Simulation summary

At the DFT (r2SCAN) level, InMoO in P-3m1 shows a formation energy of -0.87 eV/atom.

At the DFT (r2SCAN) level, Zr4ON in #15 shows a reflectance (450 nm) of 51 %, a reflectance (550 nm) of 52 %, a reflectance (633 nm) of 53 % and a reflectance (650 nm) of 53 %.

At the r2SCAN+U+rVV10 level, Tl2MoSCl5 in #107 shows an electron density of states mass of 4.8 m_e, an effective density of conduction states at 300 K of 2.6e+20 per cm³, a distance to the next conduction band of its spin of 0.01 eV, a hole mass of 1.7 m_e, a hole density of states mass of 1.7 m_e and an effective density of valence states at 300 K of 5.4e+19 per cm³.

According to hybrid DFT (HSE06), Cu3FeGaRh3O9 in #156 (remark: the magnetic order is undecided) has a largest atomic moment of 3.67 μB, a magnetisation of 0.00 T and a lead of parallel spins over the best other order of -345 meV per magnetic atom.

At the r2SCAN+SOC level, Ge substituting for Ir in Nb3Ir in Pm-3n (1 in 8) (remark: doubtful: it includes the strain energy of another functional's geometry) shows a substitution energy of 0.77 eV.

At the DFT (r2SCAN) level, tin dioxide in #87 shows a volume of 15.1 Å³/atom. In experiments on SnO2 (P42/mnm), the volume is 11.92 Å³/atom (diffraction).

At the hybrid DFT (HSE06) level, samarium nitride in #225 (remark: 4f levels left out) shows a computed band gap of 0.66 eV. Measurements on SmN (Fm-3m) find an optical gap of 1.3 eV (give or take 0.1, at an unstated temperature, by optical reflection and transmission, on a polycrystalline film).

According to hybrid DFT (HSE06), Zn9Mn3(PO4)8 in #2 has a computed band gap of 4.41 eV.

At the DFT (r2SCAN) level, VMoSi3Ge in #8 (+1.5% equibiaxial strain in (100)) shows a lattice constant a of 8.470 Å, a lattice constant b of 3.248 Å, a lattice constant c of 6.487 Å, a density of 6.112 g/cm³, a mean distance to the nearest neighbour of 2.580 Å and a shortest distance from V to its first shell of neighbours of 2.594 Å.

According to r2SCAN with HSE06 band edges, F on the S site (F_S) in RuPS in #14 (Δμ at the growth limit of lowest defect ΔHf) has a formation energy with Fermi level in mid gap of 2.17 eV.

At the DFT-PBEsol level, zinc metatitanate in #2 (+2% (001) biaxial strain, out-of-plane dimension fixed) shows a lowest optical phonon at the zone centre (negative if imaginary) of 50.50 cm⁻¹, a mean electronic relative permittivity of 3.999 and a long-wavelength refractive index (mean over directions) of 2.000.

At the DFT (r2SCAN) level, ZrMnSi in #62 shows a volume of 16.2 Å³/atom.